First-principles data

CdHf3N4 (space group Pm-3m) by PET-OMAD-S (machine-learned potential) → lowest optical phonon at the zone centre (negative if imaginary) 122.1 cm⁻¹, mean linear thermal expansion coefficient at 300 K 7.028 10⁻⁶/K, mean Grüneisen parameter at 300 K 1.813, heat capacity at constant pressure at 300 K 161.92 J/(mol K), entropy at 298.15 K 182.48 J/(mol K)
orthorhombic WB2 (tungsten diboride) (space group Pmmn) by GGA-PBEsol → lowest optical phonon at the zone centre (negative if imaginary) 172.1 cm⁻¹, mean linear thermal expansion coefficient at 300 K 3.909 10⁻⁶/K, mean Grüneisen parameter at 300 K 1.342, heat capacity at constant pressure at 300 K 48.12 J/(mol K), entropy at 298.15 K 40.77 J/(mol K); vs experiment: WB2 (P63/mmc): linear thermal expansion coefficient = 4.2 10⁻⁶/K (along c, 300 K, high-temperature X-ray powder diffraction)
wolframite indium tantalate (InTaO4) (space group P2/c) by GGA-PBEsol → lowest optical phonon at the zone centre (negative if imaginary) 106.2 cm⁻¹, mean linear thermal expansion coefficient at 300 K 3.890 10⁻⁶/K, mean Grüneisen parameter at 300 K 0.807, heat capacity at constant pressure at 300 K 114.66 J/(mol K), entropy at 298.15 K 117.90 J/(mol K)
tetragonal Al2CO (aluminum monoxycarbide) (space group I-42d) by GGA-PBEsol → lowest optical phonon at the zone centre (negative if imaginary) 265.2 cm⁻¹, mean electronic relative permittivity 5.721, mean linear thermal expansion coefficient at 300 K 5.041 10⁻⁶/K, mean Grüneisen parameter at 300 K 0.970, heat capacity at constant pressure at 300 K 67.44 J/(mol K), entropy at 298.15 K 52.16 J/(mol K)
cubic Ca2Ir (space group Fm-3m) by r²SCAN → lowest optical phonon at the zone centre (negative if imaginary) 145.0 cm⁻¹, mean linear thermal expansion coefficient at 300 K 12.66 10⁻⁶/K, mean Grüneisen parameter at 300 K 1.281, heat capacity at constant pressure at 300 K 74.52 J/(mol K), entropy at 298.15 K 119.73 J/(mol K)
orthorhombic ScSn2TaO6 (space group Amm2) by PET-OMAD-S (machine-learned potential) → lowest optical phonon at the zone centre (negative if imaginary) 62.66 cm⁻¹, mean linear thermal expansion coefficient at 300 K 3.691 10⁻⁶/K, mean Grüneisen parameter at 300 K 0.486, heat capacity at constant pressure at 300 K 204.2 J/(mol K), entropy at 298.15 K 245.6 J/(mol K)
Sr3STe2 (space group P-3m1) by PET-OMAD-S (machine-learned potential) → lowest optical phonon at the zone centre (negative if imaginary) 67.24 cm⁻¹, mean linear thermal expansion coefficient at 300 K 17.68 10⁻⁶/K, thermal expansion coefficient across the c axis at 300 K 23.78 10⁻⁶/K, thermal expansion coefficient along the c axis at 300 K 5.469 10⁻⁶/K, mean Grüneisen parameter at 300 K 1.692, heat capacity at constant pressure at 300 K 149.46 J/(mol K)
orthorhombic HgCd3Se2Te2 (space group Cmm2) by GGA-PBEsol → lowest optical phonon at the zone centre (negative if imaginary) 22.38 cm⁻¹, mean linear thermal expansion coefficient at 300 K 3.517 10⁻⁶/K, mean Grüneisen parameter at 300 K 0.376, heat capacity at constant pressure at 300 K 194.40 J/(mol K), entropy at 298.15 K 378.80 J/(mol K)
cubic TiSeTe (space group F-43m) by GGA-PBEsol → lowest optical phonon at the zone centre (negative if imaginary) 78.26 cm⁻¹, mean linear thermal expansion coefficient at 300 K 14.60 10⁻⁶/K, mean Grüneisen parameter at 300 K 1.117, heat capacity at constant pressure at 300 K 73.47 J/(mol K), entropy at 298.15 K 115.29 J/(mol K)
tetragonal Au2In (space group I4/mmm) by r²SCAN → lowest optical phonon at the zone centre (negative if imaginary) 72.99 cm⁻¹, mean linear thermal expansion coefficient at 300 K 24.68 10⁻⁶/K, thermal expansion coefficient across the c axis at 300 K 29.80 10⁻⁶/K, thermal expansion coefficient along the c axis at 300 K 14.42 10⁻⁶/K, mean Grüneisen parameter at 300 K 3.160, heat capacity at constant pressure at 300 K 79.62 J/(mol K)
In2Ga2AlSb5 (space group I-4m2) by GGA-PBEsol → lowest optical phonon at the zone centre (negative if imaginary) 35.20 cm⁻¹, mean linear thermal expansion coefficient at 300 K 4.505 10⁻⁶/K, mean Grüneisen parameter at 300 K 0.512, heat capacity at constant pressure at 300 K 238.2 J/(mol K), entropy at 298.15 K 407.9 J/(mol K)
tetragonal HfTe4 (space group P4/mcc) by GGA-PBEsol → lowest optical phonon at the zone centre (negative if imaginary) 63.41 cm⁻¹, mean linear thermal expansion coefficient at 300 K 12.68 10⁻⁶/K, mean Grüneisen parameter at 300 K 0.815, heat capacity at constant pressure at 300 K 123.70 J/(mol K), entropy at 298.15 K 218.55 J/(mol K)
tetragonal ordered Sc0.5In0.5N (space group I41/amd) by r²SCAN → lowest optical phonon at the zone centre (negative if imaginary) 146.1 cm⁻¹, mean linear thermal expansion coefficient at 300 K 8.844 10⁻⁶/K, thermal expansion coefficient across the c axis at 300 K 9.053 10⁻⁶/K, thermal expansion coefficient along the c axis at 300 K 8.425 10⁻⁶/K, mean Grüneisen parameter at 300 K 1.907, heat capacity at constant pressure at 300 K 40.66 J/(mol K)
orthorhombic Ga2B3P5 (space group Imm2) by PET-OMAD-S (machine-learned potential) → lowest optical phonon at the zone centre (negative if imaginary) 88.62 cm⁻¹, mean linear thermal expansion coefficient at 300 K 3.450 10⁻⁶/K, mean Grüneisen parameter at 300 K 0.596, heat capacity at constant pressure at 300 K 182.1 J/(mol K), entropy at 298.15 K 172.1 J/(mol K)
Ti3In (space group Pm-3n) by r²SCAN → lowest optical phonon at the zone centre (negative if imaginary) 102.4 cm⁻¹, mean linear thermal expansion coefficient at 300 K 9.793 10⁻⁶/K, mean Grüneisen parameter at 300 K 1.509, heat capacity at constant pressure at 300 K 98.32 J/(mol K), entropy at 298.15 K 127.60 J/(mol K)
tetragonal Mg3BN3 (magnesium boron nitride) (space group P4/mmm) by PET-OMAD-S (machine-learned potential) → lowest optical phonon at the zone centre (negative if imaginary) 162.8 cm⁻¹, mean linear thermal expansion coefficient at 300 K 8.496 10⁻⁶/K, thermal expansion coefficient across the c axis at 300 K 14.57 10⁻⁶/K, thermal expansion coefficient along the c axis at 300 K -3.659 10⁻⁶/K, mean Grüneisen parameter at 300 K 1.117, heat capacity at constant pressure at 300 K 125.09 J/(mol K)
tetragonal ZrGeO4 (zirconium germanate) (space group I41/a), at 10 GPa by GGA-PBEsol → lowest optical phonon at the zone centre (negative if imaginary) 162.5 cm⁻¹, mean linear thermal expansion coefficient at 300 K 3.189 10⁻⁶/K, mean Grüneisen parameter at 300 K 0.870, heat capacity at constant pressure at 300 K 105.72 J/(mol K), entropy at 298.15 K 92.34 J/(mol K)
tetragonal In4PAs2Sb (space group P-42m) by r²SCAN → lowest optical phonon at the zone centre (negative if imaginary) 51.08 cm⁻¹, mean linear thermal expansion coefficient at 300 K 5.001 10⁻⁶/K, mean Grüneisen parameter at 300 K 0.627, heat capacity at constant pressure at 300 K 189.52 J/(mol K), entropy at 298.15 K 307.36 J/(mol K)
tetragonal BeCdGe2As4 (space group I-4) by PET-OMAD-S (machine-learned potential) → lowest optical phonon at the zone centre (negative if imaginary) 64.44 cm⁻¹, mean linear thermal expansion coefficient at 300 K 5.904 10⁻⁶/K, mean Grüneisen parameter at 300 K 0.668, heat capacity at constant pressure at 300 K 181.76 J/(mol K), entropy at 298.15 K 257.36 J/(mol K)
orthorhombic Mg2AsN3 (space group Cmc21) by PET-OMAD-S (machine-learned potential) → lowest optical phonon at the zone centre (negative if imaginary) 173.4 cm⁻¹, mean linear thermal expansion coefficient at 300 K 4.197 10⁻⁶/K, mean Grüneisen parameter at 300 K 0.694, heat capacity at constant pressure at 300 K 105.66 J/(mol K), entropy at 298.15 K 89.40 J/(mol K)
tetragonal NiCu2In (space group P4/mmm) by PET-OMAD-S (machine-learned potential) → lowest optical phonon at the zone centre (negative if imaginary) 122.9 cm⁻¹, mean linear thermal expansion coefficient at 300 K 17.27 10⁻⁶/K, mean Grüneisen parameter at 300 K 2.362, heat capacity at constant pressure at 300 K 98.76 J/(mol K), entropy at 298.15 K 141.92 J/(mol K)
orthorhombic ordered Ge0.125Si0.875 (space group Pmm2) by PET-OMAD-S (machine-learned potential) → lowest optical phonon at the zone centre (negative if imaginary) 100.0 cm⁻¹, mean linear thermal expansion coefficient at 300 K 2.367 10⁻⁶/K, mean Grüneisen parameter at 300 K 0.362, heat capacity at constant pressure at 300 K 20.49 J/(mol K), entropy at 298.15 K 21.65 J/(mol K)
cubic Hf3TaN (space group Pm-3m) by DFT-LDA → lowest optical phonon at the zone centre (negative if imaginary) 121.3 cm⁻¹, mean linear thermal expansion coefficient at 300 K 5.302 10⁻⁶/K, mean Grüneisen parameter at 300 K 1.366, heat capacity at constant pressure at 300 K 112.80 J/(mol K), entropy at 298.15 K 169.15 J/(mol K)
tetragonal MgAg2SiS4 (space group P-42m) by PET-OMAD-S (machine-learned potential) → lowest optical phonon at the zone centre (negative if imaginary) 42.10 cm⁻¹, mean linear thermal expansion coefficient at 300 K 6.072 10⁻⁶/K, mean Grüneisen parameter at 300 K 0.671, heat capacity at constant pressure at 300 K 177.28 J/(mol K), entropy at 298.15 K 255.12 J/(mol K)
orthorhombic SrMgSn (space group Pnma) by GGA-PBEsol → lowest optical phonon at the zone centre (negative if imaginary) 57.95 cm⁻¹, mean linear thermal expansion coefficient at 300 K 16.11 10⁻⁶/K, mean Grüneisen parameter at 300 K 1.378, heat capacity at constant pressure at 300 K 73.44 J/(mol K), entropy at 298.15 K 118.35 J/(mol K)
MgHfAu2 (space group Fm-3m) by r²SCAN → lowest optical phonon at the zone centre (negative if imaginary) 68.75 cm⁻¹, mean linear thermal expansion coefficient at 300 K 11.75 10⁻⁶/K, mean Grüneisen parameter at 300 K 2.168, heat capacity at constant pressure at 300 K 99.60 J/(mol K), entropy at 298.15 K 179.24 J/(mol K)
HfRuRhAl (space group F-43m) by r²SCAN → lowest optical phonon at the zone centre (negative if imaginary) 185.7 cm⁻¹, mean linear thermal expansion coefficient at 300 K 6.701 10⁻⁶/K, mean Grüneisen parameter at 300 K 1.721, heat capacity at constant pressure at 300 K 92.96 J/(mol K), entropy at 298.15 K 113.80 J/(mol K)
orthorhombic BaYAgSe3 (space group Cmcm) by GGA-PBEsol → lowest optical phonon at the zone centre (negative if imaginary) 44.61 cm⁻¹, mean linear thermal expansion coefficient at 300 K 16.49 10⁻⁶/K, mean Grüneisen parameter at 300 K 1.566, heat capacity at constant pressure at 300 K 148.56 J/(mol K), entropy at 298.15 K 253.02 J/(mol K)
trigonal Cu2Al3 (space group P-3m1) by GGA-PBEsol → lowest optical phonon at the zone centre (negative if imaginary) 124.3 cm⁻¹, mean linear thermal expansion coefficient at 300 K 14.70 10⁻⁶/K, thermal expansion coefficient across the c axis at 300 K 16.36 10⁻⁶/K, thermal expansion coefficient along the c axis at 300 K 11.37 10⁻⁶/K, mean Grüneisen parameter at 300 K 1.892, heat capacity at constant pressure at 300 K 116.70 J/(mol K)
orthorhombic GaAl5P3Bi3 (space group Pmm2) by r²SCAN → lowest optical phonon at the zone centre (negative if imaginary) 29.94 cm⁻¹, mean linear thermal expansion coefficient at 300 K 4.206 10⁻⁶/K, mean Grüneisen parameter at 300 K 0.554, heat capacity at constant pressure at 300 K 267.1 J/(mol K), entropy at 298.15 K 367.2 J/(mol K)
W3V (space group P4/mmm) by PET-OMAD-S (machine-learned potential) → lowest optical phonon at the zone centre (negative if imaginary) 147.0 cm⁻¹, mean linear thermal expansion coefficient at 300 K 5.328 10⁻⁶/K, mean Grüneisen parameter at 300 K 1.656, heat capacity at constant pressure at 300 K 94.12 J/(mol K), entropy at 298.15 K 123.56 J/(mol K)
orthorhombic InVO4 (indium vanadate) (space group Cmcm) by r²SCAN → lowest optical phonon at the zone centre (negative if imaginary) 107.6 cm⁻¹, mean linear thermal expansion coefficient at 300 K 5.656 10⁻⁶/K, mean Grüneisen parameter at 300 K 0.613, heat capacity at constant pressure at 300 K 110.10 J/(mol K), entropy at 298.15 K 114.06 J/(mol K)